DFT results

With HSEsol, we obtain for YAB (YAB) [R32] a G$_{iso}$ of 91.2 GPa, a polycrystalline elastic modulus E of 239 GPa, an isotropic Poisson ratio ν of 0.312, a C11 of 428 GPa, a C12 of 224 GPa and a C13 of 104 GPa. Experiment gives it a C11 of 404.7 GPa (295 K, ultrasonic pulse-echo), a C12 of 211.4 GPa (295 K, ultrasonic pulse-echo) and a C13 of 97.5 GPa (295 K, ultrasonic pulse-echo).

Calculations on FeSiO3 [Pbca] with PBE+U yield a G$_{iso}$ of 44.3 GPa, a polycrystalline elastic modulus E of 109 GPa, an isotropic Poisson ratio ν of 0.228, a C11 of 119 GPa, a C12 of 36.5 GPa and a C13 of 23.3 GPa. Experiment gives FeSiO3 (Pbca) a shear modulus of 52 GPa (ferrosilite, 298 K, Voigt-Reuss-Hill average) and a Poisson's ratio of 0.28 (295 K, Voigt-Reuss-Hill average of measured elastic constants).